compound	space group	system	theory	remark	result	measured
Al4Pt3IrCa2	P-4m2	-	r²SCAN	-	elastic constant C11 170 GPa; elastic constant C12 88.4 GPa; elastic constant C13 101 GPa; elastic constant C33 166 GPa; elastic constant C44 39.7 GPa; elastic constant C66 54.1 GPa	-
platinum monogermanide (101)/strontium disulfide (112) stack	-	-	r²SCAN+rVV10	-	shortest nearest-neighbor distance across the interface 2.41 Å; interface dipole 1.39 eV	-
Ni3Cs2S4	P6_3/mmc	at a temperature of 600 K	r²SCAN+rVV10	-	cubic-to-harmonic force ratio in percent at classical thermal displacements 29; percentage share of four-phonon interactions in the scattering of heat-conducting phonons 14; Wigner coherence term as a percentage of total κL 7	-
Mg3V5O16B4	P1	-	r²SCAN+U	-	m*_DOS (electrons) 23 m0; 300 K effective density of conduction-band states NC 2.8e+21 cm^-3; energy difference from the first conduction band to the next with the same spin 0.02 eV; hole density-of-states effective mass 20 m0; effective valence band density of states (300 K) 2.3e+21 cm^-3; splitting between the top valence band and the next same-spin band 0.25 eV	-
PtCoF6	P-31c	-	r²SCAN+U	-	hole effective mass in the ab plane 9.6 m0; mh* (∥ c) 6.9 m0	-
Cu3BiSe4	I-42m	-	HSE06	-	D_calc 6.30 g/cm3; E_hull (compound itself excluded from the hull) 41 meV per atom	-
YSr2SbO6	Fm-3m	-	r²SCAN	has imaginary modes	largest imaginary phonon frequency -170 cm^-1; upper limit of the phonon spectrum 819 cm^-1	-
Er4Co4B3C	Fmmm	-	GGA-PBEsol	-	net spin moment 1.09 μB/atom	-
β-lead dioxide	-	+2.4% equibiaxial strain in (100)	GGA-PBEsol	without LO-TO splitting	highest Γ-point phonon frequency 600 cm^-1	unstrained PbO2 (P42/mnm): highest zone-centre phonon 653 cm⁻¹ (Raman)
tungsten diselenide	P6_3mc	p-type conduction	HSE06 + spin-orbit coupling	-	thermoelectric power (TEP) at 900 K with doping of 1e+18 per cubic centimetre 666 uV/K; thermoelectric power (TEP) at 900 K with doping of 1e+19 per cubic centimetre 469 uV/K; thermoelectric power (TEP) at 900 K with doping of 1e+20 per cubic centimetre 273 uV/K; thermoelectric power (TEP) at 900 K with doping of 1e+21 per cubic centimetre 97 uV/K	-
CrV3C	C2/m	-	r²SCAN	-	V/N 11.6 Å³ per atom	-
Sn5Ag2Ca5	C2/m	-	r²SCAN	-	Ag-site Vzz -2.38 ×10²¹ V/m²; Ag-site field-gradient asymmetry parameter 0.95	-
YAgGa	P-62m	-	r²SCAN	-	n(Y 4d) per atom summed over filled states 2.1; mean energy of the filled yttrium 4d states measured from the Fermi level -1.92 eV; n(Ag 4d) per atom summed over filled states 9.7; mean energy of the filled silver 4d states measured from the Fermi level -4.99 eV; n(Ga 4s) per atom summed over filled states 1.3; mean energy of the filled gallium 4s states measured from the Fermi level -6.34 eV	-
IrNiSi	F-43m	-	r²SCAN with spin-orbit coupling	-	mean spin-splitting energy ⟨ΔE⟩ at EF (r²SCAN) 109 meV	-
CrKSeTe(11-20)	R3m	7.9-Å-thick slab	r²SCAN	-	conduction band minimum below the vacuum level 3.63 eV	-
Pt2YSi(010)	Pnma	top layer Pt, then Pt	r²SCAN	-	work function Φ 4.55 eV	-